| Crystal | Space group | System | Method | Remark | Calculated energy gap [eV] | measured |
|---|---|---|---|---|---|---|
| orthorhombic SrPdSn$_3$ | Fmm2 | - | r²SCAN | - | 0.00 | - |
| rhombohedral MgTe | R$\bar{3}$m | (0001) biaxial strain, ε$_∥$ = +1%, ε$_⊥$ = 0 | PBEsol+D3(BJ)+SOC | - | 1.81 | unstrained MgTe (F-43m): band gap 3.6 eV |
| monoclinic K$_3$Bi$_2$CrSe$_6$ | C2/m | - | HSE06 | - | 1.80 | - |
| LiLa3GeS7 | P63 | - | HSE06 | - | 2.85 | band gap 3.02 eV (hexagonal) |
| orthorhombic Rb$_2$PdTe | Cmcm | - | HSE06 | - | 1.67 | - |
| tetragonal ZnHfN$_2$ | I4$_1$/amd | - | rSCAN | - | 1.47 | - |
| monoclinic Cd$_2$Zn$_2$SeS$_3$ | C2 | - | HSE06 | - | 2.37 | - |
| tetragonal CaMg$_6$MnO$_8$ | P4/mmm | - | HSE06 | - | 3.07 | - |
| trigonal LaAgCdAs$_2$ | P3m1 | - | HSE06 | - | 1.07 | - |
| orthorhombic KO$_2$ | Cmce | - | HSE06+D3 | - | 2.39 | - |
| monoclinic Cs$_2$Ho$_2$HfS$_6$ | C2/m | - | HSE06 | 4f levels left out | 2.91 | - |
| rhombohedral ordered GeSe$_{0.5}$Te$_{0.5}$ | R3m | - | LDA+SOC | doubtful: the gap is so narrow that the bands may be crossed or inverted | 0.05 | - |
| orthorhombic YCu$_2$Si | Cmcm | - | vdW-DF-C09 | - | 0.00 | - |
| K2AgFeF6 | Fm-3m | - | HSE06 | - | 3.30 | - |
| triclinic Eu$_4$Pa$_3$O$_{12}$ | P1 | - | HSE06 | - | 0.00 | - |
| In7PAs5Sb | R3m | - | r²SCAN | - | 0.00 | - |